Calculated properties

At the hybrid DFT (HSE06) level, oxygen-site nitrogen in titanite-type TaAlCaO5 (site 4e at 0 0.07 0.25) (remark: further charges may be stable) shows a transition level above valence band (0/-1) of 2.19 eV and a transition level below conduction band (0/-1) of 3.35 eV.
When SiC (3-layer polytype, F-43m) at ambient pressure is measured, the highest zone-centre phonon is 795 cm⁻¹ (Raman). According to DFT (r2SCAN), silicon carbide (Imm2, No. 44) (at 5 GPa) (remark: without LO-TO splitting) has a highest zone-center phonon of 929 cm-1.
According to r2SCAN with spin–orbit coupling, electron carriers in InCuSeS (I2_12_12_1, No. 24) (remark: The undoped crystal's own electrons and holes change the coefficient by 10 μV/K or more up to 10¹⁸ per cm³ at 600 K and up to 10¹⁹ at 900 K, and the second set's often at heavier doping and lower temperature too. Those values hang on the gap, and on giving electrons and holes the same relaxation time. r2SCAN usually makes a gap too narrow. HSE06 gives these bands a gap of 0.97 eV) has a highest power factor over relaxation time (with a coefficient of at least 100 microvolt per K, 600 K) of 2.4 ×10¹⁰ W/(m K² s) and a highest power factor over relaxation time (with a coefficient of at least 100 microvolt per K, 900 K) of 4.7 ×10¹⁰ W/(m K² s).
According to Boltzmann equation in PET-MAD, on a structure that the potential relaxed and DFT didn't, with Ca's mass set to 87.6, Al3LaCaO7 (P2_1, No. 4) (temperature: 300, mass of: Ca, mass: 87.6) has a share of the lattice thermal conductivity that is tunnelling between modes at 300 K by the Boltzmann equation in a learned potential, with one element's mass changed of 42.98 %, a share of the heat-carrying phonons' scattering that is by four-phonon collisions at 300 K by the Boltzmann equation in a learned potential, with one element's mass changed of 7.9 %, a free path beyond which half of the heat is carried at 300 K by the Boltzmann equation in a learned potential, with one element's mass changed of 1.9 nm, a lattice thermal conductivity along a at 300 K by the Boltzmann equation in a learned potential, with one element's mass changed of 1.00 W/(m K), a lattice thermal conductivity along b at 300 K by the Boltzmann equation in a learned potential, with one element's mass changed of 1.73 W/(m K) and a lattice thermal conductivity along c at 300 K by the Boltzmann equation in a learned potential, with one element's mass changed of 1.73 W/(m K).
According to optB88-vdW, a neutral yttrium interstitial in CuY2Se (P2_1/m, No. 11) (32-atom cell, from the pure elements) (remark: doubtful: it includes the strain energy of another functional's geometry) has a formation energy of 3.53 eV.
According to r2SCAN+rVV10, palladium-site indium (site 2 of 2) in Pd3PtTe8 (P-3m1, No. 164) (1 in 9) has a substitution energy of 0.37 eV.
At the DFT (r2SCAN) level, CdCaK2Sb2 (P-4m2, No. 115) (-1.2% uniaxial strain along [100]) shows a lowest optical phonon at the zone centre (negative if imaginary) of 71.73 cm⁻¹.
At the r2SCAN+rVV10 level, BiGaBa (P3m1, No. 156) shows a bulk modulus of 37 GPa.